Q: What does r2SCAN give for rocksalt lanthanum monotelluride?
A: The dimensionless electron–phonon coupling (EPC) strength λ is 0.48, the percentage of the electron-phonon coupling constant λ from the three lowest branches is 82 %, the SC transition temperature (Tc) is 0.52 K, the T_c^aniso is 0.59 K, the McMillan T_c is 0.60 K and the Allen–Dynes T_c is 0.62 K.
When it is measured, the superconducting temperature is 1.48 K (NaCl type).

Task: estimate the r2SCAN result for the La-Mg-Ni compound La3MgNi8 (R3m, no. 160).
Answer: dimensionless electron–phonon coupling (EPC) strength λ 0.25, percentage of the electron-phonon coupling constant λ from the three lowest branches 21 %, SC transition temperature (Tc) 0.00 K, T_c^aniso 0.00 K, Sommerfeld constant γ including the electron-phonon factor (1 + λ) 18 mJ/(K² mol of formula units) and total density of states at E_F (spin up + spin down) 0.51 per eV per atom

Q: What does r2SCAN give for Ti4ON3 (Pm-3m, no. 221)?
A: The dimensionless electron–phonon coupling (EPC) strength λ is 1.19, the percentage of the electron-phonon coupling constant λ from the three lowest branches is 43 %, the SC transition temperature (Tc) is 23 K, the T_c^aniso is 24 K, the McMillan T_c is 23 K and the Allen–Dynes T_c is 24 K.

Task: estimate the PBEsol + spin-orbit coupling result for Ba2PtCu (R3m).
Answer: dimensionless electron–phonon coupling (EPC) strength λ 0.35, percentage of the electron-phonon coupling constant λ from the three lowest branches 43 %, SC transition temperature (Tc) 0.00 K, T_c^aniso 0.00 K, Sommerfeld constant γ including the electron-phonon factor (1 + λ) 13 mJ/(K² mol of formula units) and total density of states at E_F (spin up + spin down) 1.04 per eV per atom

Task: estimate the r2SCAN result for half-Heusler MgCuSn.
Answer: dimensionless electron–phonon coupling (EPC) strength λ 0.28, percentage of the electron-phonon coupling constant λ from the three lowest branches 43 %, SC transition temperature (Tc) 0.00 K, T_c^aniso 0.00 K, Sommerfeld constant γ including the electron-phonon factor (1 + λ) 3.0 mJ/(K² mol of formula units) and total density of states at E_F (spin up + spin down) 0.33 per eV per atom

Q: What does PBEsol give for the barium niobium oxide Ba4Nb14O23 (Cmmm, no. 65)?
A: The dimensionless electron–phonon coupling (EPC) strength λ is 0.33, the percentage of the electron-phonon coupling constant λ from the three lowest branches is 5 %, the SC transition temperature (Tc) is 0.00 K, the T_c^aniso is 0.21 K, the Sommerfeld constant γ including the electron-phonon factor (1 + λ) is 22 mJ/(K² mol of formula units) and the total density of states at E_F (spin up + spin down) is 0.17 per eV per atom.

Task: estimate the PBEsol result for Ti4CN3 (P2/c, no. 13).
Answer: dimensionless electron–phonon coupling (EPC) strength λ 0.50, percentage of the electron-phonon coupling constant λ from the three lowest branches 9 %, SC transition temperature (Tc) 3.2 K, T_c^aniso 3.5 K, McMillan T_c 3.6 K and Allen–Dynes T_c 3.7 K

Task: estimate the r2SCAN result for the Ca-Ir-Sn compound CaIrSn2 (Cmcm, no. 63).
Answer: dimensionless electron–phonon coupling (EPC) strength λ 0.31, percentage of the electron-phonon coupling constant λ from the three lowest branches 23 %, SC transition temperature (Tc) 0.00 K, T_c^aniso 0.00 K, Sommerfeld constant γ including the electron-phonon factor (1 + λ) 4.2 mJ/(K² mol of formula units) and total density of states at E_F (spin up + spin down) 0.34 per eV per atom

Q: What does r2SCAN give for D1a MoNi4?
A: The dimensionless electron–phonon coupling (EPC) strength λ is 0.31, the percentage of the electron-phonon coupling constant λ from the three lowest branches is 27 %, the SC transition temperature (Tc) is 0.00 K, the T_c^aniso is 0.00 K, the Sommerfeld constant γ including the electron-phonon factor (1 + λ) is 18 mJ/(K² mol of formula units) and the total density of states at E_F (spin up + spin down) is 1.19 per eV per atom.

Task: estimate the r2SCAN result for YNiGe3 (Cmmm).
Answer: dimensionless electron–phonon coupling (EPC) strength λ 0.43, percentage of the electron-phonon coupling constant λ from the three lowest branches 19 %, SC transition temperature (Tc) 0.44 K, T_c^aniso 0.74 K, McMillan T_c 0.50 K and Allen–Dynes T_c 0.51 K
In the lab, YNiGe3 (Cmmm) shows a superconducting temperature of 0.46 K (by electrical resistivity and heat capacity, on a polycrystal).

Q: What does r2SCAN give for Rh2Al5 (P63/mmc)?
A: The dimensionless electron–phonon coupling (EPC) strength λ is 0.13, the percentage of the electron-phonon coupling constant λ from the three lowest branches is 7 %, the SC transition temperature (Tc) is 0.00 K, the T_c^aniso is 0.00 K, the Sommerfeld constant γ including the electron-phonon factor (1 + λ) is 1.6 mJ/(K² mol of formula units) and the total density of states at E_F (spin up + spin down) is 0.09 per eV per atom.

Task: estimate the PBEsol result for the platinum silicide Pt6Si5 (P21/m, no. 11).
Answer: dimensionless electron–phonon coupling (EPC) strength λ 0.31, percentage of the electron-phonon coupling constant λ from the three lowest branches 39 %, SC transition temperature (Tc) 0.00 K, T_c^aniso 0.00 K, Sommerfeld constant γ including the electron-phonon factor (1 + λ) 4.3 mJ/(K² mol of formula units) and total density of states at E_F (spin up + spin down) 0.13 per eV per atom

Task: estimate the r2SCAN result for the niobium antimonide Nb5Sb4 (I4/m, no. 87).
Answer: dimensionless electron–phonon coupling (EPC) strength λ 0.37, percentage of the electron-phonon coupling constant λ from the three lowest branches 19 %, SC transition temperature (Tc) 0.13 K, T_c^aniso 0.18 K, McMillan T_c 0.16 K and Allen–Dynes T_c 0.16 K
When Nb5Sb4 (I4/m) is measured, the superconducting temperature is 8.6 K.

Q: What does r2SCAN give for the barium ruthenium phosphide BaRuP (P4/nmm, no. 129)?
A: The dimensionless electron–phonon coupling (EPC) strength λ is 0.24, the percentage of the electron-phonon coupling constant λ from the three lowest branches is 26 %, the SC transition temperature (Tc) is 0.00 K, the T_c^aniso is 0.00 K, the Sommerfeld constant γ including the electron-phonon factor (1 + λ) is 5.5 mJ/(K² mol of formula units) and the total density of states at E_F (spin up + spin down) is 0.62 per eV per atom.

Q: What does r2SCAN give for the titanium tantalum boride TiTaB2 (Amm2, no. 38)?
A: The dimensionless electron–phonon coupling (EPC) strength λ is 0.30, the percentage of the electron-phonon coupling constant λ from the three lowest branches is 30 %, the SC transition temperature (Tc) is 0.00 K, the T_c^aniso is 0.00 K, the Sommerfeld constant γ including the electron-phonon factor (1 + λ) is 4.5 mJ/(K² mol of formula units) and the total density of states at E_F (spin up + spin down) is 0.37 per eV per atom.

Task: estimate the r2SCAN result for YNi2B2C (yttrium nickel borocarbide) (I4/mmm, no. 139).
Answer: dimensionless electron–phonon coupling (EPC) strength λ 0.75, percentage of the electron-phonon coupling constant λ from the three lowest branches 41 %, SC transition temperature (Tc) 8.6 K, T_c^aniso 15 K, McMillan T_c 9.7 K and Allen–Dynes T_c 10 K
Experiment gives YNi2B2C (I4/mmm) a superconducting temperature of 15 K.

Task: estimate the PBEsol + spin-orbit coupling result for the Mo-Pt compound MoPt2 (Immm, no. 71).
Answer: dimensionless electron–phonon coupling (EPC) strength λ 0.44, percentage of the electron-phonon coupling constant λ from the three lowest branches 42 %, SC transition temperature (Tc) 0.59 K, T_c^aniso 1.8 K, McMillan T_c 0.66 K and Allen–Dynes T_c 0.67 K

Task: estimate the r2SCAN result for Y2Ni2Ga (Immm).
Answer: dimensionless electron–phonon coupling (EPC) strength λ 0.39, percentage of the electron-phonon coupling constant λ from the three lowest branches 30 %, SC transition temperature (Tc) 0.21 K, T_c^aniso 0.23 K, McMillan T_c 0.24 K and Allen–Dynes T_c 0.24 K

Q: What does r2SCAN give for the Ta-Ga compound Ta3Ga2 (P4/mbm, no. 127)?
A: The dimensionless electron–phonon coupling (EPC) strength λ is 0.22, the percentage of the electron-phonon coupling constant λ from the three lowest branches is 20 %, the SC transition temperature (Tc) is 0.00 K, the T_c^aniso is 0.00 K, the Sommerfeld constant γ including the electron-phonon factor (1 + λ) is 4.2 mJ/(K² mol of formula units) and the total density of states at E_F (spin up + spin down) is 0.29 per eV per atom.

Task: estimate the PBEsol + spin-orbit coupling result for the hafnium zirconium carbide Hf2ZrC2 (R-3m, no. 166).
Answer: dimensionless electron–phonon coupling (EPC) strength λ 0.21, percentage of the electron-phonon coupling constant λ from the three lowest branches 39 %, SC transition temperature (Tc) 0.00 K, T_c^aniso 0.00 K, Sommerfeld constant γ including the electron-phonon factor (1 + λ) 5.4 mJ/(K² mol of formula units) and total density of states at E_F (spin up + spin down) 0.38 per eV per atom

Q: What does PBEsol + spin-orbit coupling give for the Sr-Y-Sn compound SrYSn6 (P4/mmm, no. 123)?
A: The dimensionless electron–phonon coupling (EPC) strength λ is 0.71, the percentage of the electron-phonon coupling constant λ from the three lowest branches is 22 %, the SC transition temperature (Tc) is 2.6 K, the T_c^aniso is 2.6 K, the McMillan T_c is 2.8 K and the Allen–Dynes T_c is 2.9 K.